Calculated properties

Experimentally, RhSn2 (I4/mcm) has a volume of 19.25 Å³/atom (diffraction). Calculations on RhSn₂ (Cmce) with r²SCAN yield a mean atomic volume of 20.5 Å^3/atom.
With r²SCAN, we obtain for LaRh₂As₂ (I4/mmm) a real permittivity ε′ at 633 nm of 0.18 and an ε2 at 633 nm of 15.